Calculated properties

Formula, Space group, Case, experiment, Theory, Result
NiAs-type NiTe, P63/mmc, -, -, vdW-DF-C09, lowest optical phonon at the zone centre (negative if imaginary) 75.69 cm⁻¹
Na2LiSbSe3, P212121, -, -, r²SCAN+rVV10, formation energy -0.98 eV/atom
zircon-type YCrO4, -, -, -, r²SCAN+U, capacity on filling it with Li 64 mAh/g; mean voltage of filling it with Li 2.49 V
AgCu2Al, P-3m1, -, -, EAM (force field), lowest optical phonon at the zone centre (negative if imaginary) 58.94 cm⁻¹
ScCrB4, Cmmm, -, -, r2SCAN meta-GGA, net magnetic moment 0.00 μB/atom
NiAl, P-6m2, at the lattice parameters of TiAl, -, DFT (PBE), net magnetic moment 0.00 μB/atom
Nowotny–Juza LiZnP, -, -, -, DFT (PBEsol), bulk modulus 70 GPa
C36 MgNi2, P63/mmc, -, -, r2SCAN meta-GGA, density 6.13 g/cm³; energy above competing phases -67 meV/atom; cohesive energy 3.84 eV/atom; states at Fermi level 0.75 per eV per atom
KAlSi, P63/mmc, -, -, LAK, formation energy -0.09 eV/atom
Tc2RhSi2, I4/mmm, -, -, r2SCAN meta-GGA, volume 13.0 Å³/atom
Tc2Pt2B, P3m1, -, -, r²SCANh, density 15.23 g/cm³
LuCo2B2, I4/mmm, -, -, DFT (PBEsol), phonon-limited resistivity at 300 K 12.3 μΩ cm
ThIrGe, P-62m, -, -, r2SCAN meta-GGA, volume 20.6 Å³/atom
AcTe2, P4/nmm, "wavelength: 633, thickness: 10", -, r2SCAN meta-GGA, least plasma energy over polarisations 0.18 eV; width of the clear window above the lowest plasmon 0.00 eV; reflectance at 633 nm 28 %; plasmonic quality −ε1/ε2 at 633 nm 0.00; lightness L* 50; redness a* 14
KZnP, P63/mmc, -, -, G0W0 from HSE06, least direct gap by G0W0 from HSE06 2.05 eV; excess of the least direct gap over the band gap by G0W0 from HSE06 0.00 eV
KHgCd, Pmna, -, -, r2SCAN meta-GGA, density 6.21 g/cm³; energy above competing phases 22 meV/atom; cohesive energy 0.99 eV/atom; states at Fermi level 0.57 per eV per atom
Nb2CSn, P63/mmc, at the lattice parameters of Nb2CAs, -, DFT (PBE), density of states within about 0.2 eV of the Fermi level 0.290 states/eV per atom
K2BeVF6, Fm-3m, element: Be, -, "PBEsol, harmonic", "lowest optical phonon at Γ (negative if imaginary) by PBEsol 121 cm⁻¹; highest phonon at Γ without the LO shift by PBEsol 528 cm⁻¹; lowest phonon among the waves that double the cell (negative if imaginary) by PBEsol 91 cm⁻¹; most imaginary phonon (negative, or 0 if there is none) by PBEsol 0 cm⁻¹; top of the phonon spectrum by PBEsol 547 cm⁻¹; mean phonon frequency by PBEsol 255 cm⁻¹"
KAg2PS4, I-42m, -, volume = 22.56 Å³/atom (diffraction), r²SCAN+rVV10, volume 22.1 Å³/atom
KLi2F3, Cmc21, -, -, r2SCAN meta-GGA, electronic permittivity by r2SCAN 1.90
Th2ReOs3, P63/mmc, -, -, r2SCAN meta-GGA, formation energy -0.23 eV/atom
Ca3Hg2, P4/mbm, -, -, r2SCAN meta-GGA, least plasma energy over polarisations 3.90 eV; share of sunlight that a flat surface absorbs 26 %; plasmonic quality −ε1/ε2 at 300 nm 0.00; reflectance at 300 nm 14 %; transmittance of daylight through a film 10 nm thick 46 %; contrast of the reflectance between polarisations at 300 nm 3 points
NaTl2ScBr6, Fm-3m, -, -, r2SCAN meta-GGA, density 4.94 g/cm³; cohesive energy 3.25 eV/atom
KAs4O6Cl, P6/mmm, -, -, r2SCAN meta-GGA, hole mass (harmonic mean over directions) 1.340 m_e